DFT results

indium(III) telluride (In2Te3) in Imm2
functional: r2SCAN+rVV10
heat capacity Cv at 50 K: 66.5 J/(mol K)
heat capacity Cv at 100 K: 100.5 J/(mol K)
heat capacity Cv at 200 K: 117.5 J/(mol K)
heat capacity Cv at 298 K: 121.5 J/(mol K)
heat capacity Cv at 600 K: 124.0 J/(mol K)
heat capacity Cv at 1000 K: 124.5 J/(mol K)
experimental value: heat capacity = 124.7 J/(mol K) (orthorhombic ordered metal-deficient zinc blende, powder, 298.15 K, Tian-Calvet and relaxation calorimetry)

Sr2Rh2As in C2/c
functional: r²SCAN
energy above hull (E_hull): 64 meV per atom
cohesive energy: 4.17 eV atom⁻¹
total density of states (TDOS) at EF: 0.15 per eV per atom
unrenormalized Sommerfeld coefficient γ0: 1.75 mJ/(mol K²)
ρ_calc: 6.69 g/cm^3